crystal & symmetry & case & method & remark & formation energy from the elements [eV per atom] & experiment \\
\hline
Mn4FeGa & C2/m & - & DFT (r2SCAN) & - & -0.11 & - \\
NiCu8In5 & Amm2 & - & r2SCAN+rVV10 & doubtful: it includes the strain energy of another functional's geometry & 0.04 & - \\
copper(I) vanadate (Cu3VO4) & I-42m & - & r2SCAN+U+rVV10 & - & -1.33 & - \\
CuAg2Al6 & Immm & - & DFT (r2SCAN) & - & -0.07 & - \\
Ta3Mo2C3 & I4/mmm & non-spin-polarized & DFT (r2SCAN) & - & -0.56 & - \\
L12 triiron aluminide & - & - & DFT (r2SCAN) & - & -0.17 & Fe3Al (Fm-3m): formation enthalpy = -78 kJ/mol (assessed experimental data) \\
PtZnSn & F-43m & - & DFT (r2SCAN) & - & -0.49 & - \\
Ag4PuF10 & I4/m & - & DFT (r2SCAN) & - & -2.14 & - \\